Simulation summary

* C2H4CdCl2N4 (space group P2_1/c, No. 14): r2SCAN+rVV10 formation enthalpy -0.45 eV/atom
* high-pressure monoclinic niobium trisulphide: r2SCAN+rVV10 elastic shear modulus 32 GPa, elastic modulus 79 GPa
* CCoTS (Cu2CoSnS4) (space group I-42m, No. 121), (001) slab, top layer a half layer of Cu, then 2 S: r2SCAN meta-GGA site-projected magnetic moment of the outermost Co atoms 2.28 μ_B
* Zn4PtSr (space group P-6m2, No. 187): r2SCAN meta-GGA majority-minus-minority spin polarisation of the current 0.00 %, minimum directional plasma frequency 4.75 eV, free-carrier plasma frequency along the direction where it is highest 6.96 eV, resistivity–mean free path product 11.7 10⁻¹⁶ Ω m², resistivity times electron mean free path along the axis where the product is smallest 8.0 10⁻¹⁶ Ω m², worst-axis ρλ product 15.4 10⁻¹⁶ Ω m²
* Co6Mn4CrVB6 (space group Pmm2, No. 25), double counting: fixed, bands: r2scan, kelvin: 600: r2SCAN+DMFT at 600 K with a fixed double counting, paramagnetic gap in the paramagnetic DMFT spectral function 0.0 eV, DMFT local moment m_loc on long timescales 1.63 μ_B, instantaneous on-site magnetic moment m_inst (DMFT) 2.47 μ_B
* LiScHf2O6 (space group R3): SevenNet-0+D3(BJ) (machine-learned potential) volume per atom 11.7 Å3/atom
* Zn3AuCu (space group P2_1/m, No. 11): r2SCAN meta-GGA imaginary part of the interband dielectric function at 3 eV 13, imaginary part of the interband dielectric function at 5 eV 4.0
* NbZnBa2O6 (space group Fm-3m, No. 225): r2SCAN meta-GGA Zn magnetic moment 0.09 μ_B, O magnetic moment 0.16 μ_B
* Ti2CaN3 (space group P-3m1, No. 164), spin-orbit: if heavy: linear response in r2SCAN electron-phonon coupling strength 0.79
* AlCrAc2O6 (space group P4/mmm, No. 123): r2SCAN meta-GGA (remark: not the ground state) formation enthalpy -3.38 eV/atom
* VNiTaS4 (space group Imma, No. 74): r2SCAN meta-GGA 3d orbital population per Ni atom (occupied states) 8.8, EF-referenced center of mass of the occupied Ni 3d partial DOS -1.78 eV, 5d orbital population per Ta atom (occupied states) 3.7, 3d orbital population per V atom (occupied states) 3.8, EF-referenced center of mass of the occupied V 3d partial DOS -1.92 eV, 3p orbital population per S atom (occupied states) 4.6
* Ga3PTe3 (space group Cm, No. 8), n-type carriers: HSE06 + spin-orbit coupling Seebeck coefficient S at room temperature and doping concentration 1e+18 cm⁻³ -267 uV/K, Seebeck coefficient S at room temperature and doping concentration 1e+19 cm⁻³ -149 uV/K, Seebeck coefficient S at room temperature and doping concentration 1e+20 cm⁻³ -78 uV/K
* ScCuOSe (space group P4/nmm, No. 129): r2SCAN meta-GGA rms vibrational amplitude of selenium in the c direction at 298 K 0.087 angstrom, root mean square atomic displacement (Se, ⊥ c, 298 K) 0.105 angstrom
* Co2Mg2Ge (space group P4/mbm, No. 127): r2SCAN meta-GGA avg. Bader charge (Mg) 1.55 e, avg. Bader charge (Co) -1.15 e, avg. Bader charge (Ge) -0.81 e
* AlPd2Mg8 (space group C2/m, No. 12): r2SCAN meta-GGA average volume of magnesium atoms by Bader partitioning 9.1 Å³, average volume of palladium atoms by Bader partitioning 50.3 Å³, average volume of aluminum atoms by Bader partitioning 53.1 Å³
* sodium metathioantimonite (NaSbS2) (space group R3m, No. 160): DFT (PBEsol) conduction-band effective mass 0.22 m0
* Al2Ag6La (space group P4/mmm, No. 123): r2SCAN meta-GGA ratio of absorption cross-section to particle volume for a small sphere suspended in water at wavelengths of 400 to 700 nm 26 μm²/μm³, ratio of absorption cross-section to particle volume for a small sphere suspended in water at wavelengths of 700 to 1350 nm 3.8 μm²/μm³
* PtTeSe/MoSeS vdW heterojunction: r2SCAN+rVV10 adhesion energy 16.3 meV Å⁻², separation between the two sheets 3.34 angstrom, interfacial dipole step ΔV -0.00231 eV
* PdEu (space group Cmcm, No. 63): r2SCAN meta-GGA elastic stiffness C44 30.8 GPa, elastic stiffness C55 31.4 GPa, elastic stiffness C66 21.0 GPa
* NiCoTa4 (space group P4/mcc, No. 124): r2SCAN meta-GGA CIELAB lightness L* 80, CIELAB a* (+ red, − green) 0.00, b* coordinate in CIELAB colour space 2, C*ab 2
* Bi3Rh2 (space group R-3c, No. 167): r2SCAN meta-GGA wavelength at the reflectance minimum 490 nm, R at the reflectance dip 52 %
* ReWO4 (space group P2_12_12, No. 18): Meep, on r2SCAN+U with the gap of HSE06 extinction ratio of the wire-grid polariser at a wavelength of 365 nm 24.0 dB, optical transmission through the wire-grid polarizer (WGP) at 365 nm 67 %
* rock-salt ZrN (space group Fm-3m): r2SCAN meta-GGA volume per atom 12.1 Å3/atom; vs experiment: volume 11.99 Å³/atom (diffraction)
* CePb2RbCl8 (space group P2/m, No. 10): r2SCAN+U net spin moment 0.08 μB/atom